Calculated properties

With r2SCAN+SOC, we obtain for rhombohedral Y-Mn-Fe compound Y3MnFe8 (R3m, No. 160) a spin magnetisation of 1.28 T. Calculations on tetragonal TaW4Si10 (tantalum tungsten silicide) (I4/mmm, No. 139) with DFT (r2SCAN) yield an interband ε2 (3 eV) of 22 and an interband ε2 (5 eV) of 24. With DFT-PBEsol, we obtain for Li2CdSnTeSe3 (Cm) (remark: doubtful) a hole mass (harmonic mean over directions) of 0.363 m_e. When AlO(OH) (Pmn21) is measured, the thermal conductivity is 10.9 W/(m K) (polycrystal, 295 K, time-domain thermoreflectance). With DFT (r2SCAN), we obtain for AlO(OH) (Pmn21) (at 300 K) a lattice thermal conductivity of 29 W/(m K), an isotopically pure lattice thermal conductivity of 29 W/(m K), a lattice thermal conductivity in 100 nm grains of 21 W/(m K), a lattice thermal diffusivity of 9.7 mm²/s, an isochoric heat capacity of 3.01 MJ/(m³ K) and a heat capacity weighted anharmonic linewidth percent of frequency of 0.66.